Calculated properties

Crystal & Space group & Case & Functional & Remark & Result & experimental value \\
\hline
D1a WNi$_{4}$ & - & - & PET-OMAD-S (machine-learned potential) & - & arithmetic mean of the Voigt and Reuss shear moduli 98.21 GPa; Young's modulus E in the Hill approximation 259.3 GPa; elastic constant C$_{11}$ 343.2 GPa; elastic constant C$_{12}$ 172.3 GPa; elastic constant C$_{13}$ 201.8 GPa; elastic constant C$_{33}$ 322.8 GPa & WNi4 (alloy, Fm-3m): Young's modulus = 253 GPa (film, nanoindentation) \\
Be$_{4}$FeGe & No. 216 & constrained to the Be$_{4}$FeSi lattice & BEEF-vdW & - & arithmetic mean of the Voigt and Reuss shear moduli 115.4 GPa; Young's modulus E in the Hill approximation 289.2 GPa; elastic constant C$_{11}$ 412.1 GPa; elastic constant C$_{12}$ 87.21 GPa; elastic constant C$_{44}$ 91.50 GPa; isotropic Poisson ratio (VRH) 0.254 & - \\
V$_{3}$PdCu & No. 107 & - & PET-OMat-S (machine-learned potential) & - & arithmetic mean of the Voigt and Reuss shear moduli 49.75 GPa; Young's modulus E in the Hill approximation 136.4 GPa; elastic constant C$_{11}$ 229.1 GPa; elastic constant C$_{12}$ 157.5 GPa; elastic constant C$_{13}$ 144.0 GPa; elastic constant C$_{33}$ 234.9 GPa & - \\
ordered Sc$_{0.875}$In$_{0.125}$N & No. 123 & - & PET-OMAD-S (machine-learned potential) & - & arithmetic mean of the Voigt and Reuss shear moduli 145.1 GPa; Young's modulus E in the Hill approximation 348.7 GPa; elastic constant C$_{11}$ 405.2 GPa; elastic constant C$_{12}$ 82.37 GPa; elastic constant C$_{13}$ 103.7 GPa; elastic constant C$_{33}$ 366.2 GPa & - \\
ordered Hg$_{0.5}$Zn$_{0.5}$S$_{0.5}$Se$_{0.5}$ & No. 160 & - & PET-OMAD-S (machine-learned potential) & - & arithmetic mean of the Voigt and Reuss shear moduli 20.72 GPa; Young's modulus E in the Hill approximation 55.67 GPa; elastic constant C$_{11}$ 83.09 GPa; elastic constant C$_{12}$ 44.45 GPa; elastic constant C$_{13}$ 42.07 GPa; elastic constant C$_{33}$ 113.4 GPa & - \\
CaCu$_{2}$Si$_{2}$N & No. 139 & - & MACE-MPA-0 (machine-learned potential) & - & arithmetic mean of the Voigt and Reuss shear moduli 35.51 GPa; Young's modulus E in the Hill approximation 95.61 GPa; elastic constant C$_{11}$ 123.0 GPa; elastic constant C$_{12}$ 63.49 GPa; elastic constant C$_{13}$ 99.13 GPa; elastic constant C$_{33}$ 260.9 GPa & - \\
Fr$_{2}$WOCl$_{5}$ & No. 107 & - & DFT-HSE06 & - & arithmetic mean of the Voigt and Reuss shear moduli 4.41 GPa; Young's modulus E in the Hill approximation 11.38 GPa; elastic constant C$_{11}$ 13.11 GPa; elastic constant C$_{12}$ 5.62 GPa; elastic constant C$_{13}$ 7.03 GPa; elastic constant C$_{33}$ 15.87 GPa & - \\
ZnLa3O & Pm-3m & - & SG4 & - & arithmetic mean of the Voigt and Reuss shear moduli 37.35 GPa; Young's modulus E in the Hill approximation 94.95 GPa; elastic constant C$_{11}$ 135.6 GPa; elastic constant C$_{12}$ 35.94 GPa; elastic constant C$_{44}$ 30.75 GPa; isotropic Poisson ratio (VRH) 0.271 & - \\
Sc$_{3}$AsS$_{3}$ & No. 11 & - & DFT-r2SCAN & - & arithmetic mean of the Voigt and Reuss shear moduli 41.90 GPa; Young's modulus E in the Hill approximation 107.2 GPa; isotropic Poisson ratio (VRH) 0.279; polycrystalline longitudinal sound velocity 6.224 km s⁻¹; S-wave velocity of the polycrystalline material 3.444 km s⁻¹; θ$_{D}$^el 417.1 K & - \\
AgCu2MnSe4 & P1 & - & MACE-MPA-0 (machine-learned potential) & - & arithmetic mean of the Voigt and Reuss shear moduli 12.06 GPa; Young's modulus E in the Hill approximation 33.67 GPa; ω$_{max}$(Γ) of the simulation cell 249.0 1/cm; relative energy vs. I-42m ordering 6.713 meV/atom; isotropic Poisson ratio (VRH) 0.396; polycrystalline longitudinal sound velocity 3.581 km s⁻¹ & - \\
BaB$_{2}$HfO$_{6}$ & No. 167 & - & SevenNet-l3i5 (machine-learned potential) & - & arithmetic mean of the Voigt and Reuss shear moduli 36.09 GPa; Young's modulus E in the Hill approximation 95.48 GPa; elastic constant C$_{11}$ 209.6 GPa; elastic constant C$_{12}$ 66.14 GPa; elastic constant C$_{13}$ 61.45 GPa; elastic constant C$_{33}$ 88.27 GPa & - \\
Mg$_{2}$Y & No. 139 & - & PET-OMAD-S (machine-learned potential) & doubtful: it relaxed to a cell whose proportions differ from the given one's by over 8% & arithmetic mean of the Voigt and Reuss shear moduli 21.50 GPa; Young's modulus E in the Hill approximation 54.10 GPa; elastic constant C$_{11}$ 55.48 GPa; elastic constant C$_{12}$ 21.76 GPa; elastic constant C$_{13}$ 33.22 GPa; elastic constant C$_{33}$ 48.21 GPa & - \\
Cd4HgSeTe4 & I-4m2 & - & Stillinger-Weber (force field) & - & arithmetic mean of the Voigt and Reuss shear moduli 20.22 GPa; Young's modulus E in the Hill approximation 52.68 GPa; elastic constant C$_{11}$ 73.47 GPa; elastic constant C$_{12}$ 25.83 GPa; elastic constant C$_{13}$ 34.08 GPa; elastic constant C$_{33}$ 65.81 GPa & - \\
BaLaTe$_{2}$ & No. 166 & - & MACE-MPA-0 (machine-learned potential) & - & arithmetic mean of the Voigt and Reuss shear moduli 22.90 GPa; Young's modulus E in the Hill approximation 58.13 GPa; elastic constant C$_{11}$ 71.51 GPa; elastic constant C$_{12}$ 21.72 GPa; elastic constant C$_{13}$ 33.59 GPa; elastic constant C$_{33}$ 57.45 GPa & - \\
Ca$_{2}$Mn$_{4}$N$_{2}$AsP & No. 38 & - & PET-OMat-S (machine-learned potential) & not the ground state & arithmetic mean of the Voigt and Reuss shear moduli 69.67 GPa; Young's modulus E in the Hill approximation 178.1 GPa; ω$_{max}$(Γ) of the simulation cell 708.0 1/cm; CaMn$_{2}$NP–CaMn$_{2}$NAs mixing energy (Cmcm endmembers as reference) 1.742 meV/atom; isotropic Poisson ratio (VRH) 0.278; polycrystalline longitudinal sound velocity 6.502 km s⁻¹ & - \\
Ir$_{3}$ZnGa$_{2}$ & No. 123 & - & PET-MAD-S 1.6 (machine-learned potential) & - & arithmetic mean of the Voigt and Reuss shear moduli 98.00 GPa; Young's modulus E in the Hill approximation 255.1 GPa; elastic constant C$_{11}$ 351.8 GPa; elastic constant C$_{12}$ 149.1 GPa; elastic constant C$_{13}$ 144.5 GPa; elastic constant C$_{33}$ 346.1 GPa & - \\
Ba6Cu2AuBi3 & Immm & - & PET-MAD-S 1.6 (machine-learned potential) & - & arithmetic mean of the Voigt and Reuss shear moduli 13.07 GPa; Young's modulus E in the Hill approximation 33.88 GPa; isotropic Poisson ratio (VRH) 0.296; polycrystalline longitudinal sound velocity 2.591 km s⁻¹; S-wave velocity of the polycrystalline material 1.395 km s⁻¹; θ$_{D}$^el 139.7 K & - \\
Sc2ZnIn & P4/mmm & - & SevenNet-l3i5 (machine-learned potential) & - & arithmetic mean of the Voigt and Reuss shear moduli 17.38 GPa; Young's modulus E in the Hill approximation 47.71 GPa; elastic constant C$_{11}$ 86.74 GPa; elastic constant C$_{12}$ 52.94 GPa; elastic constant C$_{13}$ 58.14 GPa; elastic constant C$_{33}$ 62.39 GPa & - \\
MgCu$_{5}$ & No. 189 & - & MACE-MPA-0 (machine-learned potential) & - & arithmetic mean of the Voigt and Reuss shear moduli 35.84 GPa; Young's modulus E in the Hill approximation 95.78 GPa; elastic constant C$_{11}$ 132.4 GPa; elastic constant C$_{12}$ 75.03 GPa; elastic constant C$_{13}$ 67.70 GPa; elastic constant C$_{33}$ 202.1 GPa & - \\
ZrTa5Ir2 & P-4m2 & - & PET-OMat-S (machine-learned potential) & - & arithmetic mean of the Voigt and Reuss shear moduli 91.63 GPa; Young's modulus E in the Hill approximation 240.6 GPa; ω$_{max}$(Γ) of the simulation cell 277.3 1/cm; Zr$_{3}$Ir–Ta$_{3}$Ir mixing energy (Pm-3n endmembers as reference) 21.26 meV/atom; isotropic Poisson ratio (VRH) 0.313; polycrystalline longitudinal sound velocity 4.551 km s⁻¹ & - \\
CdScPdNi & No. 216 & - & PET-OMat-S (machine-learned potential) & - & arithmetic mean of the Voigt and Reuss shear moduli 21.10 GPa; Young's modulus E in the Hill approximation 59.66 GPa; elastic constant C$_{11}$ 119.2 GPa; elastic constant C$_{12}$ 112.8 GPa; elastic constant C$_{44}$ 55.97 GPa; isotropic Poisson ratio (VRH) 0.413 & - \\
TiAg$_{2}$BeS$_{4}$ & #121 & - & PET-OMAD-S (machine-learned potential) & - & arithmetic mean of the Voigt and Reuss shear moduli 18.23 GPa; Young's modulus E in the Hill approximation 50.63 GPa; elastic constant C$_{11}$ 93.04 GPa; elastic constant C$_{12}$ 67.36 GPa; elastic constant C$_{13}$ 65.88 GPa; elastic constant C$_{33}$ 96.82 GPa & - \\
ordered K$_{0.75}$Na$_{0.25}$Cl & No. 65 & - & MACE-MPA-0 (machine-learned potential) & - & arithmetic mean of the Voigt and Reuss shear moduli 9.10 GPa; Young's modulus E in the Hill approximation 23.10 GPa; isotropic Poisson ratio (VRH) 0.270; polycrystalline longitudinal sound velocity 3.869 km s⁻¹; S-wave velocity of the polycrystalline material 2.172 km s⁻¹; θ$_{D}$^el 230.7 K & - \\
Hg3ZnSe4 & Amm2 & - & DFT-PBEsol & - & arithmetic mean of the Voigt and Reuss shear moduli 16.23 GPa; Young's modulus E in the Hill approximation 44.23 GPa; isotropic Poisson ratio (VRH) 0.363; polycrystalline longitudinal sound velocity 3.171 km s⁻¹; S-wave velocity of the polycrystalline material 1.472 km s⁻¹; θ$_{D}$^el 164.1 K & - \\